With GGA-PBE, we obtain for alpha-RhBi₂ a cell volume per atom of 25.4 Å^3/atom. In the lab, RhBi2 (P21/c) shows a volume of 24.14 Å³/atom (diffraction).
Calculations on PdCu3N (space group Pm-3m) with r²SCAN yield a cell volume per atom of 11.3 Å^3/atom.
With GGA-PBEsol, we obtain for hcp Na a lattice constant a of 3.712 Å, a lattice parameter c of 6.095 Å, a theoretical density of 1.050 g cm⁻³ and an avg. NN distance rNN of 3.712 Å. Experimentally, Na (P63/mmc) has a = 3.767, c = 6.154 Å (α) and a density of 1.009 g/cm³ (hcp, 5 K, X-ray).
Calculations on BiTeI₆ (space group R3) with rev-vdW-DF2 yield a theoretical density of 5.48 g cm⁻³, a formation energy ΔEcp relative to the most competing phases of 100 meV atom⁻¹ and a DOS(EF) of 0.87 per eV per atom.
Calculations on NaIr₂B₂ (space group Fddd) with r²SCAN yield a theoretical density of 9.99 g cm⁻³, an atomization energy per atom of 5.94 eV/atom and a DOS(EF) of 0.22 per eV per atom.
With MACE-MPA-0 (machine-learned potential), we obtain for CoRhAl₃ (space group P3m1) (remark: without LO-TO splitting) a maximum zone-center phonon frequency (no LO-TO splitting) of 327 1/cm.
With r²SCAN, we obtain for HfFeP (space group P-62m) a maximum local moment m_max of 1.99 μB, a saturation magnetisation μ_0M_s of 0.00 T, an absolute DOS spin polarization at EF of 0.0 % and an E(lowest non-FM order) − E(FM) of -65 meV per magnetic atom.
With PET-MAD-S 1.6 (machine-learned potential), we obtain for cubic Mg₂Sn (+3% biaxial strain parallel to (001), zero out-of-plane strain) a minimum optical phonon frequency ω_min at the Γ point (imaginary modes negative) of 166.0 1/cm.